orthorhombic YScO3 (yttrium scandate) [Ibca, No. 73], neutral O monovacancy, 16f site at (0.11, 0.15, 0.87), O-rich conditions
functional: r2SCAN meta-GGA
formation energy without structural relaxation: 7.03 eV
change in total magnetization: 0.0 Bohr magnetons

orthorhombic Al5Ir2Y [Immm, No. 71]
functional: r2SCAN meta-GGA
zz component of the Y electric-field-gradient tensor in its principal axis system: 12.6 ×10²¹ V/m²
yttrium electric field gradient (EFG) asymmetry parameter: 0.33

hexagonal Cs2W3O12Te [P63, No. 173]
functional: BLYP
unit cell dimension a: 7.477 Å
unit cell dimension c: 13.293 Å
measured: a = 7.328, c = 12.408 Å (296 K, diffraction)

CuNiCoO4 [Imma]
functional: r2SCAN+U
spin polarization at the Fermi level: -100 %

double perovskite YBa2SbO6 [Fm-3m, No. 225]
functional: r2SCAN meta-GGA
frequency of the strongest IR mode: 615 1/cm
integrated intensity of the strongest infrared absorption band: 3102 km/mol
sum of IR intensities: 8383 km/mol
highest polar LO phonon frequency: 715 1/cm

trigonal Cs3Bi2Br9 (cesium bismuth bromide) [P-3m1, No. 164]
functional: HSE06+D3
computed direct band gap: 3.15 eV
measured: band gap = 2.5 eV

triclinic Cu11NiLa [P-1, No. 2], neutral Cu monovacancy (next to 8 Cu and 2 Ni), periodic cell with 26 atoms
functional: r2SCAN meta-GGA
mean radial shift ⟨Δr⟩ of the defect's first neighbours (negative if inward): -0.029 Å
greatest distance moved by any host atom: 0.141 Å

monoclinic PaBr5 (protactinium pentabromide) [P21/c, No. 14]
functional: r2SCAN+rVV10
me* (DOS): 28 mₑ
effective conduction band density of states (300 K): 3.7e+21 cm^-3
energy separation to the next conduction band: 0.00 eV
hole effective mass: 3.8 mₑ
valence-band density-of-states effective mass: 7.7 mₑ
effective valence band density of states (300 K): 5.4e+20 cm^-3

orthorhombic Ba4SeS3 [Cmmm, No. 65], Ba-site La, Wyckoff site 4g, x = 0.24, y = 0, z = 0, growth conditions minimizing the defect's E_form
functional: r2SCAN+rVV10 with HSE06 band edges
remark: further charges may be stable
defect formation energy of the +1 charge state for EF at the valence band edge: -2.61 eV
defect formation energy of the 0 charge state for EF at the valence band edge: 0.35 eV

monoclinic TiZrZnMgN4 [P2/m, No. 10]
functional: PET-MAD-S 1.6 (machine-learned potential)
formation enthalpy: -1.32 eV/atom

tetragonal VNbO4 [I41md, No. 109], (310) surface, top layer 2 O, then NbV, from the bulk band edges
functional: r2SCAN+U
surface electron affinity χ: 4.88 eV

orthorhombic Zr2MgO5 [Cmcm, No. 63], (110) surface
functional: r2SCAN meta-GGA
valence band maximum below the vacuum level: 6.80 eV

cubic MnCrTa2 [Fm-3m, No. 225]
functional: r2SCAN meta-GGA
unscreened intraband plasma energy: 5.49 eV
ħω of the lowest plasmon: 22.90 eV
solar absorptance at zero transmittance: 43 %
VLT (10 nm film): 15 %
average interband ε₂ between 800 and 2500 nm: 21

cubic NpLaK2O6 [Fm-3m, No. 225]
functional: r2SCAN meta-GGA
average Bader volume per K atom: 19.7 Å^3
average Bader volume per La atom: 18.6 Å^3
average Bader volume per Np atom: 13.1 Å^3
average Bader volume per O atom: 16.4 Å^3

orthorhombic In6La5Ca [Cmmm, No. 65]
functional: r2SCAN meta-GGA
electron occupation of the 5p subshell per indium atom: 2.1
EF-referenced center of mass of the occupied In 5p partial DOS: -1.49 eV

MgNbMoO6 [P42nm]
functional: r2SCAN+U
electron effective mass: 2.20 mₑ

rhombohedral TiHf3S8 [R-3m, No. 166]
functional: DFT-LDA
electron effective mass: 0.52 mₑ

tetragonal NiTbSb2 [P4/nmm, No. 129]
functional: r2SCAN meta-GGA
450 nm reflectance: 53 %
550 nm reflectance: 41 %
633 nm reflectance: 49 %
650 nm reflectance: 51 %

tetragonal NbTaAg2O6 [P4/mmm, No. 123]
functional: r2SCAN meta-GGA
Nb–O nearest-neighbor distance: 1.98 Å
Ta–O nearest-neighbor distance: 1.98 Å
Ag–O nearest-neighbor distance: 2.79 Å

CdH2SBr2 [Cmc21]
functional: r2SCAN+rVV10
formation enthalpy: -0.57 eV/atom

monoclinic Au2La3O [C2/c, No. 15]
functional: r2SCAN meta-GGA
intraband plasma frequency: 2.33 eV
vF,rms: 2.78 ×10⁵ m/s
ρ0λ product: 27.0 ×10⁻¹⁶ Ω m²
lowest free-carrier plasma energy: 2.07 eV
maximum plasma energy ħω_p: 2.55 eV
product of resistivity and electron mean free path along the most favourable axis: 23.2 ×10⁻¹⁶ Ω m²

hexagonal Co(10-10) with a CoPt(100) overlayer
functional: r2SCAN+rVV10
W_sep: 4.10 J/m²
shortest interatomic distance across the interface: 2.23 Å
contact potential across the interface: -0.30 eV

SiP2O6F2 [P-3], -1.5% biaxial strain in the (0001) plane
functional: HSE06+BSE
exciton binding energy (lowest direct state): 1.392 eV
BSE refractive index at 589 nm: 1.608

orthorhombic Pd2LaMgLi [F222, No. 22]
functional: HSE06 hybrid DFT
mean density of states in a window of roughly ±0.4 eV centred on EF: 0.393 states/eV per atom
highest phonon frequency at q = 0 for the cell used in the calculation: 375.7 1/cm
excess enthalpy over a mechanical mixture of I4/mmm Mg2LaPd2 and I4/mmm Li2LaPd2: -15.11 meV atom⁻¹